Computed values

PBEsol+U run on Na4ZnP2 (R-3m) finished: atomic volume = 25 Å³/atom
r2SCAN+U+rVV10 run on NaWBr6 (C2/c) finished: atomic volume = 30 Å³/atom
DFT-PBEsol run on NbCu2CoAl2 (No. 51), +1% uniaxial strain parallel to [010] finished: atomic volume = 13 Å³/atom
DFT-PBEsol run on CoRu3Cu4 (P4mm) finished: atomic volume = 12 Å³/atom
PET-OMAD-S (machine-learned potential) run on Ga3AsSb2 (No. 115) finished: atomic volume = 27 Å³/atom
DFT-r2SCAN run on SrZnGe (P63/mmc) finished: atomic volume = 24 Å³/atom
DFT-r2SCAN run on LiV3Co4Sb4 (No. 121) finished: atomic volume = 16 Å³/atom
DFT-HSE06 run on Rb3TlIn4Se4 (No. 8) finished: atomic volume = 34 Å³/atom
MS2 run on Al3BN2P2 (No. 115) finished: atomic volume = 13 Å³/atom
DFT-r2SCAN run on Mg4Ru (No. 87) finished: atomic volume = 19 Å³/atom
DFT-r2SCAN run on La2OS2 (No. 72) finished: atomic volume = 23 Å³/atom
DFT-r2SCAN run on NiPd4 (No. 139) finished: atomic volume = 14 Å³/atom
DFT-r2SCAN run on Mo2Be2C3 (P63/mmc) finished: atomic volume = 9 Å³/atom
DFT-r2SCAN run on Zr2NbAl (No. 123) finished: atomic volume = 20 Å³/atom
r2SCAN+rVV10 run on C14H14O2S (No. 7) finished: atomic volume = 9 Å³/atom
DFT-r2SCAN run on antiperovskite Ni3ZnC finished: atomic volume = 10 Å³/atom
PET-OMat-S (machine-learned potential) run on HP3-silicon disulfide, +0.75% uniaxial strain parallel to [110] finished: atomic volume = 23 Å³/atom [experiment: unstrained SiS2 (I-42d): volume 21.34 Å³/atom (diffraction)]
r2SCAN+D3(BJ) run on VO2 (P63mc) finished: atomic volume = 11 Å³/atom [experiment: VO2 (P21/c): volume 9.79 Å³/atom (diffraction)]
DFT-r2SCAN run on NiCr2S4 (No. 12) finished: atomic volume = 16 Å³/atom
DFT-r2SCAN run on CoRu4Ga5 (No. 123) finished: atomic volume = 13 Å³/atom
DFT-HSE06 run on monoclinic thallium gallium diselenide (remark: it relaxed far from the starting structure) finished: atomic volume = 29 Å³/atom [experiment: volume 28.00 Å³/atom (diffraction)]
MACE-MPA-0 (machine-learned potential) run on rock-salt VN (Fm-3m), at 8 GPa finished: atomic volume = 8 Å³/atom [experiment: VN (Fm-3m) at ambient pressure: volume 8.77 Å³/atom (diffraction)]
r2SCAN+SOC run on BaAu2Sn (No. 166) finished: atomic volume = 28 Å³/atom
DFT-r2SCAN run on BiMgO3 (P21/c) finished: atomic volume = 13 Å³/atom
DFT-r2SCAN run on Hf4GaSn (No. 57), superlattice, 2/2 stacking finished: atomic volume = 21 Å³/atom
HISS run on CaLaAu2Pb2 (No. 164) finished: atomic volume = 26 Å³/atom
DFT-r2SCAN run on CuGeTeO6 (C2/c) finished: atomic volume = 11 Å³/atom
DFT-HSE06 run on MgIr2Sn2 (No. 164), biaxially strained by +0.75% in the (11-20) plane finished: atomic volume = 19 Å³/atom
DFT (LDA) run on Mg3ScGaO6 (No. 160) finished: atomic volume = 11 Å³/atom
DFT-HSE06 run on Zn3CdHg2S6 (No. 1) finished: atomic volume = 23 Å³/atom
DFT-r2SCAN run on SrMg2H6 (No. 123) finished: atomic volume = 13 Å³/atom
DFT-r2SCAN run on LaRh2Ge2 (No. 129) finished: atomic volume = 19 Å³/atom